Simulation summary

At the DFT-PBEsol level, L10 CoPt shows an electron phonon coupling lambda (carriers by spin, minority) of 0.40 and a transport electron phonon coupling (carriers by spin, minority) of 0.49.
According to DFT-r2SCAN, trigonal HfN3Y2 (space group P-3m1, #164) has an electron phonon coupling lambda of 0.38, a three lowest branches share of lambda of 16 %, a superconducting temperature of 0.40 K, a superconducting temperature anisotropic of 0.43 K, a superconducting temperature by McMillan's formula of 0.49 K and a superconducting temperature by Allen and Dynes formula of 0.50 K.
According to PBEsol+SOC, orthorhombic Sb3TeY4 (space group Pmmm, #47) has an electron phonon coupling lambda of 0.19, a three lowest branches share of lambda of 13 %, a superconducting temperature of 0.00 K, a superconducting temperature anisotropic of 0.00 K, a Sommerfeld coefficient with phonon enhancement of 5.8 mJ/(K² mol of formula units) and a states of both spins at Fermi level of 0.26 per eV per atom.
According to PBEsol+SOC, hexagonal S6SnTa3 (space group P63/mcm, #193) has an electron phonon coupling lambda of 0.27, a three lowest branches share of lambda of 2 %, a superconducting temperature of 0.00 K, a superconducting temperature anisotropic of 0.00 K, a Sommerfeld coefficient with phonon enhancement of 7.8 mJ/(K² mol of formula units) and a states of both spins at Fermi level of 0.26 per eV per atom.
At the DFT-r2SCAN level, tetragonal InMgRh4Sc2 (space group P4/mmm, #123) shows an electron phonon coupling lambda of 0.12, a three lowest branches share of lambda of 21 %, a superconducting temperature of 0.00 K, a superconducting temperature anisotropic of 0.00 K, a Sommerfeld coefficient with phonon enhancement of 6.8 mJ/(K² mol of formula units) and a states of both spins at Fermi level of 0.32 per eV per atom.
According to PBEsol+SOC, hexagonal ScSnZn (space group P63/mmc, #194) has an electron phonon coupling lambda of 0.13, a three lowest branches share of lambda of 15 %, a superconducting temperature of 0.00 K, a superconducting temperature anisotropic of 0.00 K, a Sommerfeld coefficient with phonon enhancement of 1.6 mJ/(K² mol of formula units) and a states of both spins at Fermi level of 0.20 per eV per atom.
According to DFT-PBEsol, tetragonal Ga2Mn5Si (space group I4/mmm, #139) has an electron phonon coupling lambda (carriers by spin, minority) of 0.44 and a transport electron phonon coupling (carriers by spin, minority) of 0.47.
According to PBEsol+SOC, cubic CuPt7 (space group Fm-3m, #225) has an electron phonon coupling lambda of 0.39, a three lowest branches share of lambda of 22 %, a superconducting temperature of 0.19 K, a superconducting temperature anisotropic of 0.25 K, a superconducting temperature by McMillan's formula of 0.22 K and a superconducting temperature by Allen and Dynes formula of 0.22 K.
At the DFT-r2SCAN level, ZrTi2N (space group Cmmm) shows an electron phonon coupling lambda of 0.23, a three lowest branches share of lambda of 38 %, a superconducting temperature of 0.00 K, a superconducting temperature anisotropic of 0.00 K, a Sommerfeld coefficient with phonon enhancement of 4.3 mJ/(K² mol of formula units) and a states of both spins at Fermi level of 0.37 per eV per atom.
At the DFT-r2SCAN level, hexagonal CaHgSn (space group P63mc, #186) shows an electron phonon coupling lambda of 0.18, a three lowest branches share of lambda of 32 %, a superconducting temperature of 0.00 K, a superconducting temperature anisotropic of 0.00 K, a Sommerfeld coefficient with phonon enhancement of 1.1 mJ/(K² mol of formula units) and a states of both spins at Fermi level of 0.13 per eV per atom.
According to DFT-PBEsol, cubic Co7Fe9 (space group Pm-3m, #221) has an electron phonon coupling lambda (carriers by spin, minority) of 0.38 and a transport electron phonon coupling (carriers by spin, minority) of 0.41.
According to DFT-r2SCAN, orthorhombic B4La2Rh5 (space group Fmmm, #69) has an electron phonon coupling lambda of 0.35, a three lowest branches share of lambda of 17 %, a superconducting temperature of 0.00 K, a superconducting temperature anisotropic of 0.21 K, a Sommerfeld coefficient with phonon enhancement of 12 mJ/(K² mol of formula units) and a states of both spins at Fermi level of 0.35 per eV per atom.
According to DFT-r2SCAN, rhombohedral C2GaNb4 (space group R-3m, #166) has an electron phonon coupling lambda of 0.46, a three lowest branches share of lambda of 27 %, a superconducting temperature of 0.91 K, a superconducting temperature anisotropic of 1.0 K, a superconducting temperature by McMillan's formula of 1.1 K and a superconducting temperature by Allen and Dynes formula of 1.1 K.
At the DFT-PBEsol level, Fe5Pt3 (space group Cmmm) shows an electron phonon coupling lambda (carriers by spin, minority) of 0.99 and a transport electron phonon coupling (carriers by spin, minority) of 0.98.
According to PBEsol+SOC, hexagonal PaPt3 (space group P63/mmc, #194) has an electron phonon coupling lambda of 0.30, a three lowest branches share of lambda of 26 %, a superconducting temperature of 0.00 K, a superconducting temperature anisotropic of 0.00 K, a Sommerfeld coefficient with phonon enhancement of 6.1 mJ/(K² mol of formula units) and a states of both spins at Fermi level of 0.50 per eV per atom.
At the DFT-r2SCAN level, A15 AuZr3 shows an electron phonon coupling lambda of 0.65, a three lowest branches share of lambda of 13 %, a superconducting temperature of 3.3 K, a superconducting temperature anisotropic of 3.3 K, a superconducting temperature by McMillan's formula of 3.6 K and a superconducting temperature by Allen and Dynes formula of 3.7 K. Experiment gives AuZr3 (Pm-3n) a superconducting temperature of 0.92 K.
At the PBEsol+SOC level, rhombohedral P4SbY5 (space group R-3m, #166) shows an electron phonon coupling lambda of 0.17, a three lowest branches share of lambda of 28 %, a superconducting temperature of 0.00 K, a superconducting temperature anisotropic of 0.00 K, a Sommerfeld coefficient with phonon enhancement of 4.8 mJ/(K² mol of formula units) and a states of both spins at Fermi level of 0.17 per eV per atom.
At the DFT-r2SCAN level, orthorhombic Al2B2Ru3 (space group Cmmm, #65) shows an electron phonon coupling lambda of 0.98, a three lowest branches share of lambda of 71 %, a superconducting temperature of 9.2 K, a superconducting temperature anisotropic of 12 K, a superconducting temperature by McMillan's formula of 9.7 K and a superconducting temperature by Allen and Dynes formula of 10 K.
According to DFT-r2SCAN, orthorhombic Ba3GaGe3 (space group Imm2, #44) has an electron phonon coupling lambda of 0.68, a three lowest branches share of lambda of 43 %, a superconducting temperature of 2.1 K, a superconducting temperature anisotropic of 2.4 K, a superconducting temperature by McMillan's formula of 2.3 K and a superconducting temperature by Allen and Dynes formula of 2.4 K.
At the PBEsol+SOC level, hexagonal GeSb3Zr5 (space group P63/mcm, #193) shows an electron phonon coupling lambda of 0.37, a three lowest branches share of lambda of 7 %, a superconducting temperature of 0.17 K, a superconducting temperature anisotropic of 0.22 K, a superconducting temperature by McMillan's formula of 0.19 K and a superconducting temperature by Allen and Dynes formula of 0.19 K.
At the PBEsol+SOC level, orthorhombic IrLaRh (space group Imma, #74) shows an electron phonon coupling lambda of 0.35, a three lowest branches share of lambda of 21 %, a superconducting temperature of 0.00 K, a superconducting temperature anisotropic of 0.00 K, a Sommerfeld coefficient with phonon enhancement of 5.0 mJ/(K² mol of formula units) and a states of both spins at Fermi level of 0.52 per eV per atom.
According to PBEsol+SOC, tetragonal AuPdSi2Y (space group I-4m2, #119) has an electron phonon coupling lambda of 0.32, a three lowest branches share of lambda of 27 %, a superconducting temperature of 0.00 K, a superconducting temperature anisotropic of 0.00 K, a Sommerfeld coefficient with phonon enhancement of 4.9 mJ/(K² mol of formula units) and a states of both spins at Fermi level of 0.31 per eV per atom.
According to DFT-r2SCAN, cubic Mg (space group Im-3m, #229) has an electron phonon coupling lambda of 0.43, a superconducting temperature of 0.10 K, a superconducting temperature anisotropic of 0.15 K, a superconducting temperature by McMillan's formula of 0.21 K, a superconducting temperature by Allen and Dynes formula of 0.22 K and a superconducting gap of 0.016 meV. Measurements on Mg (P63/mmc) find an electron–phonon coupling constant of 0.28 (point-contact (transport-like) lambda, free-electron model, point-contact spectroscopy).
At the PBEsol+SOC level, cubic TaW (space group Fd-3m, #227) shows an electron phonon coupling lambda of 0.36, a three lowest branches share of lambda of 37 %, a superconducting temperature of 0.11 K, a superconducting temperature anisotropic of 0.13 K, a superconducting temperature by McMillan's formula of 0.14 K and a superconducting temperature by Allen and Dynes formula of 0.14 K.